DFT results

La5Zn4Ge in P4/mmm
functional: r2SCAN
Ge 4s orbital occupancy per atom: 1.3
mean energy of the filled germanium 4s states measured from the Fermi level: -7.93 eV
Ge 4p orbital occupancy per atom: 2.8
mean energy of the filled germanium 4p states measured from the Fermi level: -1.67 eV

MgHfN2 in R-3m, at 600 K
functional: r2SCAN
phonon frequency below which 50% of the heat is carried: 102 cm⁻¹
phonon frequency below which 90% of the heat is carried: 276 cm⁻¹

La4NiCu3 in Pmm2
functional: r2SCAN
Cu 3d orbital occupancy per atom: 9.7
mean energy of the filled copper 3d states measured from the Fermi level: -3.25 eV

CoGe(BO3)2 in R-3
functional: r²SCAN+U
energy above hull (E_hull): 12 meV per atom
density ρ: 4.73 g/cm3

Ir(100) [Fm-3m]/Ga2O3(100) [C2/m] stack
functional: r²SCAN+rVV10
remark: this method failed a lab check: work of separation
ideal work of separation (W_sep): 1.12 J m⁻²

wurtzite BP
functional: rMGGAC
calculated minimum vertical band gap: 3.188 eV
expt.: BP (F-43m): smallest direct gap 4.25 eV (film, photo- and electroreflectance)

Ca4Cu5Si3 in Cm
functional: r2SCAN
ρ × λ (worst axis): 81.6 ×10⁻¹⁶ Ω m²

YPd3Zn2 in P63/mmc
functional: r2SCAN
single-crystal elastic constant C11: 189 GPa
single-crystal elastic constant C12: 115 GPa
single-crystal elastic constant C13: 88.5 GPa
single-crystal elastic constant C33: 147 GPa
single-crystal elastic constant C44: 31.1 GPa

Ba6Tc2ON6 in R-3
functional: r2SCAN
heat of formation: -1.1 eV atom⁻¹

HfTaSnC in P-3m1
functional: r2SCAN
Hf-5d N(E_F) per eV per Hf atom: 0.39
Ta-5d N(E_F) per eV per Ta atom: 0.52
Sn-5s N(E_F) per eV per Sn atom: 0.032
Sn-5p N(E_F) per eV per Sn atom: 0.21
C-2p N(E_F) per eV per C atom: 0.072

Hf2Ta2C2AsP in R3m
functional: r2SCAN
density ρ: 12.18 g/cm3
E_hull (compound itself excluded from the hull): 7 meV per atom
cohesive energy E_c: 7.28 eV atom⁻¹
electronic DOS g(E_F): 0.051 per eV per atom

Dy2Fe14Al3 in R3m
functional: r2SCAN
atomic volume: 14 Å³ per atom